Formula	Space group	Case	Theory	Remark	Result	lab value
TiSi (titanium monosilicide)	Cmmm	-	r²SCAN	-	S-wave velocity of the polycrystalline material 3.468 km s⁻¹; Θ$_D$ (elastic) 475.5 K	-
SrHfPd$_2$	P4/mmm	-	HISS	-	softest optical mode frequency at q = 0 (negative if unstable) 56.04 1/cm	-
Sr$_2$PdCu$_2$	C2/m	-	r²SCAN	-	Pd 4d orbital occupancy per atom 9.7; normalized first moment of the occupied Pd 4d projected density of states about E$_F$ -2.85 eV; Cu 3d orbital occupancy per atom 9.9; normalized first moment of the occupied Cu 3d projected density of states about E$_F$ -2.73 eV	-
YbB	Cmcm	-	r2SCAN+D4	-	mean atomic volume 17.7 A^3/atom	-
Ta2Al	I4/mcm	-	r2SCAN+SOC	-	mean atomic volume 17.1 A^3/atom	-
C$_4$H$_4$AgF$_4$N$_2$NbO	Cmce	-	r2SCAN+rVV10	-	electron m* (∥ a) 0.86 m_e; electron effective mass along the b axis 2.0 m_e; c-axis electron effective mass 13 m_e	-
BaMnRuO$_6$	P312	-	r2SCAN+U shifted to the HSE06 gap	-	long-wavelength refractive index 2.75; high-frequency dielectric constant 7.54; index of refraction at 589 nm 1.77; birefringence in the long-wavelength limit 0.675; birefringence at a wavelength of 589 nm 0.694; photon energy at which the direct absorption coefficient reaches 1 μm⁻¹ 1.36 eV	-
La$_3$YAl$_2$	Pmc2$_1$	-	r²SCAN	-	density of states at the Fermi energy 0.96 per eV per atom	-
film of KrF$_2$ (112) on MoSe$_2$ (0001)	-	-	r2SCAN+rVV10 with HSE06 band edges	-	barrier height for holes going from KrF$_2$ to MoSe$_2$ -4.16 eV; barrier height for electrons going from MoSe$_2$ to KrF$_2$ -0.922 eV	-
ytterbium ruthenate pyrochlore(111) surface	-	outermost layer 3 O, subsurface O	r²SCAN	-	E$_{vac}$ − E$_F$ 5.98 eV	-
PSc4SiTe2	P2/m, no. 10	-	r²SCAN	-	3d-projected local density of states at the Fermi level per eV per scandium atom 0.56; 3p-projected local density of states at the Fermi level per eV per silicon atom 0.073; 3p-projected local density of states at the Fermi level per eV per phosphorus atom 0.037; 5s-projected local density of states at the Fermi level per eV per tellurium atom 0.001; 5p-projected local density of states at the Fermi level per eV per tellurium atom 0.062	-
Ba$_3$Mg$_2$Cu$_2$P$_4$	P$\bar{3}$m1	-	r²SCAN	-	mean Ba on-site force constant 72 N/m; mean Mg on-site force constant 97 N/m; mean Cu on-site force constant 53 N/m; mean P on-site force constant 100 N/m	-
B11 TiAg	P4/nmm	-	LDA	doubtful: the average over energy may be far from the value at the Fermi level itself, and can even change the other way	electronic DOS in a window of about ±0.4 eV centered on the Fermi energy 0.622 states/eV per atom	-
CuPS3	P42/mnm	at 4 GPa	DD-RSH-CAM	-	calculated bandgap energy 2.43 eV	CuPS3 (P42/mnm) at ambient pressure: band gap = 2.2 eV (298 K, UV-vis diffuse reflectance)
B$_7$NP$_6$	I$\bar{4}$m2	biaxially strained by -1.5% in the (001) plane	r²SCAN	-	electron band mass 0.33 m_e	-
LiInGe$_2$O$_6$	C2/c	-	HSE06	-	calculated smallest direct gap 4.64 eV	-
ScTaN$_2$	P6$_3$/mmc	-	r²SCAN	-	magnetic moment 0.00 μB/atom	-
ThPuO$_4$	R$\bar{3}$m	-	r²SCAN	-	E$_{hull}$ 16 meV per atom; cohesive energy (E$_{coh}$) 7.29 eV atom⁻¹; crystallographic density D$_x$ 10.74 g/cm^3; spin-orbit-corrected formation energy per atom -3.884 eV atom⁻¹	-
BaCoTeO6	C2	-	r2SCAN + SOC	-	MCA constant 0.25 MJ/m³; magnetocrystalline anisotropy energy 0.21 meV per magnetic atom	-
Ti$_4$RhAg	P4/mmm	-	r²SCAN	-	11 component of the elastic stiffness tensor in Voigt notation 254 GPa; 12 component of the elastic stiffness tensor in Voigt notation 76.6 GPa; 13 component of the elastic stiffness tensor in Voigt notation 114 GPa; 33 component of the elastic stiffness tensor in Voigt notation 169 GPa; 44 component of the elastic stiffness tensor in Voigt notation 85.6 GPa; 66 component of the elastic stiffness tensor in Voigt notation 55.3 GPa	-
Li$_2$MgVF$_6$	R3	-	r2SCAN+U	-	calculated bandgap energy 3.30 eV	-
FeSeS	P2$_1$3	-	r²SCAN	-	ΔE(VB1–VB2) 0.00 eV	-
SrMgP$_3$O$_2$N$_5$	P2$_1$/c	point defect Al$_{Mg}$	r2SCAN with HSE06 band edges	further charges may be stable	unpaired-electron count n$_{unp}$ at a net charge of +1 0.00; unpaired-electron count n$_{unp}$ at a net charge of 0 1	-
C$_{11}$H$_{18}$N$_2$O$_3$S$_2$	P$\bar{1}$	-	r2SCAN+rVV10	-	E$_{hull}$ 167 meV per atom; cohesive energy (E$_{coh}$) 4.45 eV atom⁻¹; crystallographic density D$_x$ 1.48 g/cm^3	-
CsCoCl$_3$ (cesium cobalt trichloride)	P6$_3$/mmc	-	r2SCAN+U+rVV10	-	11 component of the elastic stiffness tensor in Voigt notation 38.4 GPa; 12 component of the elastic stiffness tensor in Voigt notation 13.7 GPa; 13 component of the elastic stiffness tensor in Voigt notation 8.5 GPa; 33 component of the elastic stiffness tensor in Voigt notation 64.5 GPa; 44 component of the elastic stiffness tensor in Voigt notation 7.9 GPa	-
Zn15Co16SiO48	P1	-	HSE06	-	crystallographic density D$_x$ 5.70 g/cm^3; formation energy ΔE$_{cp}$ relative to the most competing phases 243 meV per atom	-
AgAuS2	C2/m	-	r2SCAN+rVV10	-	mean Ag on-site force constant 66 N/m; mean Au on-site force constant 226 N/m; mean S on-site force constant 141 N/m	-
monoclinic gallium oxide	-	(Mg$_{Ga}$–C$_{O}$) defect complex	HSE06	C_O–Mg_Ga(+5) has rearranged away from the named sites; C_O–Mg_Ga(+5) may not be converged; the host may rearrange around C_O–Mg_Ga(+3); the host may rearrange around C_O–Mg_Ga(+5)	trap level E$_t$ − E$_v$ (3+/5+) 2.11 eV; trap depth E$_c$ − E$_t$ (3+/5+) 2.08 eV	-
CdZnSe2	P3m1	-	HSE06	-	calculated smallest direct gap 1.76 eV; calculated electronic band gap E$_g$ with SOC included 1.62 eV; calculated SOC-corrected minimum direct gap 1.62 eV	CdZnSe2 (alloy, F-43m): band gap = 2.1 eV (experimental value quoted from Adachi's 2009 compilation)
HfTi$_3$Al$_2$	P$\bar{3}$m1	-	r²SCAN	-	density of states at the Fermi level with spin-orbit coupling 0.94 per eV per atom; E$_{coh}$ with spin-orbit coupling 4.86 eV atom⁻¹	-
Y2In	P63/mmc	-	r²SCAN	-	softest optical mode frequency at q = 0 (negative if unstable) 67.73 1/cm	-
LaCeMn$_2$Sb$_2$O$_2$	P4mm	-	r²SCAN	-	valence band effective density of states N$_v$ at 300 K 2.4e+20 cm⁻³; energy offset ΔE to the next same-spin valence band 0.42 eV; energy distance to the opposite-spin VBM 0.45 eV	-